Calculated properties

Q: What does WC give for CuCrS2 (R3m)?
A: The largest on-site spin moment is 2.807 μ_B.
In the lab, it shows an ordered moment of 2.37 μB (for Cr, by neutron diffraction).

Task: estimate the HSE06+D3(BJ) result for TaFeTe2 (P3m1, no. 156) (up-up-down magnetic order).
Answer: largest on-site spin moment 2.575 μ_B